Formula; Symmetry; Functional; Remark; Formation energy [eV/atom]; measured
F2LaS2Sb; Pmn2_1; rVV10; -; -2.3; -
CrF8InNa2; Cmmm; r2SCAN+U; -; -3.0; -
dysprosium ferrite orthoferrite; -; PBE+U; -; -2.8; formation enthalpy -1379 kJ/mol, or -2.858 eV/atom (compiled experimental thermochemistry)
RhSn4Sr; Cmcm; r2SCAN; -; -0.5; -
CeKLiO3; P2_1/m; r2SCAN; -; -2.7; -
Ca2MgTe3; C2/m; r2SCAN+rVV10; -; -1.6; -
CoH6LaSr; F-43m; LDA; doubtful: it includes the strain energy of another functional's geometry; -0.7; -
AlW; P-1; HSE06; doubtful: it includes the strain energy of another functional's geometry; 0.0; -